Calculated properties

DFT-r2SCAN predicts that double perovskite RuTmSr2O6 (temp. 300 K) has a lattice thermal conductivity (a) of 3.2 W/(m K), a lattice thermal conductivity (b) of 3.3 W/(m K) and a lattice thermal conductivity (c) of 3.4 W/(m K).
DFT-r2SCAN predicts that Au2Nb3 (#139) (biaxially strained by -2.4% in the (001) plane) has a lowest optical phonon at the zone centre (negative if imaginary) of 91.33 cm⁻¹.
r²SCAN+D3(BJ) gives RuSe2 (#12) (under +1.2% shear between [001] and [010]) a mean distance to the nearest neighbour of 2.403 Å, a shortest distance from Se to its first shell of neighbours of 2.359 Å and a longest distance from Se to its first shell of neighbours of 2.566 Å.
DFT-r2SCAN gives Al2Pt3Zr (#194) a mean Bader charge (Zr) of 1.89 e, a mean Bader charge (Pt) of -2.03 e and a mean Bader charge (Al) of 2.10 e.
DFT-r2SCAN predicts that AlHf4Ge (#124) has an interband ε2 (0.5 eV) of 47, an interband ε2 (0.75 eV) of 29, an interband ε2 (1 eV) of 26, an interband ε2 (1.25 eV) of 24, an interband ε2 (1.5 eV) of 18 and an interband ε2 (2 eV) of 14.
r²SCAN+rVV10 gives ZrIr3 (110) (Pm-3m) on an AgIn5Se8 (001) (P-42m) substrate (remark: this method failed a lab check: work of separation) a work of separation of 2.37 J/m².
DFT-r2SCAN predicts that RbLiZnS2 (I-4m2) has a field gradient Vzz (S) of 7.29 ×10²¹ V/m², a field gradient's asymmetry (S) of 0.89, a quadrupole coupling size (S) of 12.2 MHz and a highest NQR line (S) of 6.87 MHz.
DFT-HSE06 gives Rb3Ge2H4 (#15) a theoretical band gap of 0.00 eV.
r²SCAN+rVV10 predicts that BiAgSrBa (#216) has a vibrational free energy (50 K) of 10 meV/atom, a vibrational free energy (100 K) of -1 meV/atom, a vibrational free energy (200 K) of -39 meV/atom, a vibrational free energy (298 K) of -89 meV/atom, a vibrational free energy (600 K) of -288 meV/atom and a vibrational free energy (1000 K) of -613 meV/atom.
DFT-r2SCAN gives PdS (P42/mmc) an elastic constant (C11) of 160 GPa, an elastic constant (C12) of 46.3 GPa, an elastic constant (C13) of 102 GPa, an elastic constant (C33) of 247 GPa, an elastic constant (C44) of 12.2 GPa and an elastic constant (C66) of 7.8 GPa.
Boltzmann equation in r²SCAN, with Pt's mass set to 29 gives PtSi3P2 (#1) (temperature: 300, mass of: Pt, mass: 29.0) a share of the lattice thermal conductivity that is tunnelling between modes at 300 K by the Boltzmann equation in r2SCAN, with one element's mass changed of 0.21 %, a share of the heat-carrying phonons' scattering that is by four-phonon collisions at 300 K by the Boltzmann equation in r2SCAN, with one element's mass changed of 2.6 %, a free path beyond which half of the heat is carried at 300 K by the Boltzmann equation in r2SCAN, with one element's mass changed of 202.8 nm, a lattice thermal conductivity along a at 300 K by the Boltzmann equation in r2SCAN, with one element's mass changed of 46.79 W/(m K), a lattice thermal conductivity along b at 300 K by the Boltzmann equation in r2SCAN, with one element's mass changed of 51.59 W/(m K) and a lattice thermal conductivity along c at 300 K by the Boltzmann equation in r2SCAN, with one element's mass changed of 47.71 W/(m K).
DFT-r2SCAN predicts that CeSi (#62) has a volume of 24.4 Å³/atom. When it is measured, the volume is 24.42 Å³/atom (diffraction).
optB88-vdW predicts that orthorhombic CuSrO2 (at 5 GPa) has a volume of 14.0 Å³/atom.
r²SCAN+rVV10 predicts that a-As0.34Se0.32S0.34 (remark: a learned potential made the glass; this method failed its lab check; its conductivities tend to be low) has a Allen-Feldman thermal conductivity at 300 K of 0.155 W/(m K) and a thermal diffusivity at 300 K of 0.112 mm²/s.
DFT-r2SCAN gives Ga2Ta3N (#213) a unscreened plasma energy of free electrons of 1.92 eV, a lowest plasmon of 20.16 eV, a sunlight absorbed by an opaque piece of 43 %, a daylight through a 10 nm film of 20 % and a mean interband ε2 from 800 to 2500 nm of 51.
DFT-r2SCAN gives Ti3MgO6 (#146) a density of 4.26 g/cm³, an energy above competing phases of 16 meV/atom and a cohesive energy of 6.47 eV/atom.
DFT-HSE06 predicts that a neutral Mg vacancy in MgPd2Ag (P4/mmm) (32-atom cell) has a density of states within about 0.4 eV of the Fermi level of 0.230 states/eV per atom.
DFT-r2SCAN gives amorphous Zr0.62B0.38 alloy (remark: a learned potential made the glass; this method failed its lab check) a total thermal conductivity at 300 K of 4.14 W/(m K), an electronic thermal conductivity at 300 K of 3.59 W/(m K) and a vibrational thermal conductivity at 300 K of 0.55 W/(m K).
DFT-r2SCAN predicts that Al2ScN3 (#36) (remark: without LO-TO splitting) has a top optical phonon of 736 cm-1.
DFT-HSE06 predicts that AgPt2V (#123) has a density of states within about 0.2 eV of the Fermi level of 0.541 states/eV per atom, a mean Fermi velocity of 5.999 10⁵ m/s, a shear modulus (Hill average) of 76.50 GPa, a Young's modulus (Hill average) of 202.7 GPa, an elastic constant C11 of 375.7 GPa and an elastic constant C12 of 100.2 GPa.
r²SCAN+U gives cubic Cu3B7O13I boracite a mean Bader charge (Cu) of 1.26 e, a mean Bader charge (B) of 2.43 e, a mean Bader charge (O) of -1.56 e and a mean Bader charge (I) of -0.54 e.
DFT-r2SCAN gives ZnPt2V (#123) an electrons per atom (filled shells, V 3d) of 3.8, a band centre from the Fermi level (filled shells, V 3d) of -2.01 eV, an electrons per atom (filled shells, Pt 5d) of 9.1, a band centre from the Fermi level (filled shells, Pt 5d) of -3.92 eV, an electrons per atom (filled shells, Zn 3d) of 10 and a band centre from the Fermi level (filled shells, Zn 3d) of -7.57 eV.
r²SCAN with spin–orbit coupling gives Bi4O7 (#2) (remark: The undoped crystal's own electrons and holes change the coefficient by 10 μV/K or more up to 10¹⁸ per cm³ at 900 K, and the second set's often at heavier doping and lower temperature too. Those values hang on the gap, and on giving electrons and holes the same relaxation time. r2SCAN usually makes a gap too narrow. HSE06 gives these bands a gap of 2.14 eV) a undoped Seebeck coefficient (900 K) of -494 μV/K.
DFT-HSE06 predicts that Sc2InAl3N6 (P-3m1) has a theoretical band gap of 2.37 eV.
DFT-r2SCAN gives Ir2PuCa2 (#71) a states at the Fermi level of 0.49 per eV per atom.
r²SCAN+rVV10 gives C2H6O2S (Cmcm) an electron density of states mass of 0.76 m_e, an effective density of conduction states at 300 K of 1.7e+19 per cm³, a distance to the next conduction band of 0.33 eV, a hole mass of 2.7 m_e, a hole density of states mass of 3.3 m_e and an effective density of valence states at 300 K of 1.5e+20 per cm³.
r²SCAN+rVV10 gives NbC (100) (Fm-3m) on a PtGe (001) (Pnma) substrate a work of separation of 1.68 J/m², a shortest distance across of 2.02 Å and a contact potential of -1.10 eV.
r²SCAN+U predicts that epsilon-FeO2H (temp. 300 K) has a cubic forces at classical thermal displacements percent of harmonic of 18, a four phonon percent of heat carrying phonons scattering of 4 and a tunnelling percent of conductivity of 2.
r²SCAN+rVV10 gives the spinel-type MgGa2O4 (001)–Ni (111) interface (remark: this method failed a lab check: a work of adhesion's change between two substrates) a work of separation of 1.19 J/m², a work of adhesion (at most twice the metal's surface energy) of 1.19 J/m² and a contact angle of 121 degrees.
r²SCAN+U+rVV10 gives RbMnVCl6 (C2) an energy of formation of -1.72 eV/atom.
DFT-r2SCAN predicts that K3Al4(PO4)2F9 (P21/m) has an electrons per atom (filled shells, K 3p) of 6.0, a band centre from the valence band top (filled shells, K 3p) of -11.08 eV, an electrons per atom (filled shells, Al 3p) of 0.6, a band centre from the valence band top (filled shells, Al 3p) of -5.29 eV, an electrons per atom (filled shells, P 3p) of 1.1 and a band centre from the valence band top (filled shells, P 3p) of -5.00 eV.
r²SCAN+rVV10 with HSE06 band edges predicts that Nd2O2Te (103) (I4/mmm) on a Sm2O2Te (103) (I4/mmm) substrate (remark: 4f levels left out) has a valence offset (film less substrate) of -0.0142 eV and a conduction offset (film less substrate) of 0.133 eV.